DFT results

EAM (force field) run on Ta2Pt in I4/mcm (remark: without LO-TO splitting) finished: top zone-centre optical mode = 189 1/cm
MACE-MPA-0 (machine-learned potential) run on Ca2HgZn3O6 in P3m1 (remark: without LO-TO splitting) finished: top zone-centre optical mode = 531 1/cm
DFT-PBEsol run on Y4FeRuNi2 in I4/mmm (remark: without LO-TO splitting) finished: top zone-centre optical mode = 217 1/cm
DFT-PBEsol run on Cd4SSeTe2 in R3m (remark: without LO-TO splitting) finished: top zone-centre optical mode = 264 1/cm
PET-OMat-S+D3(BJ) (machine-learned potential) run on AsS2 in C2/m (remark: without LO-TO splitting) finished: top zone-centre optical mode = 488 1/cm
r²SCAN+D3(BJ) run on trigonal elemental selenium (remark: without LO-TO splitting) finished: top zone-centre optical mode = 234 1/cm [observed: highest zone-centre phonon = 233 cm⁻¹ (trigonal, vibrational spectroscopy)]
PET-OMat-S (machine-learned potential) run on CuSnO2 in P63/mmc (remark: without LO-TO splitting) finished: top zone-centre optical mode = 471 1/cm
DFT-r2SCAN run on Ti2In5 in P4/mbm (remark: without LO-TO splitting) finished: top zone-centre optical mode = 232 1/cm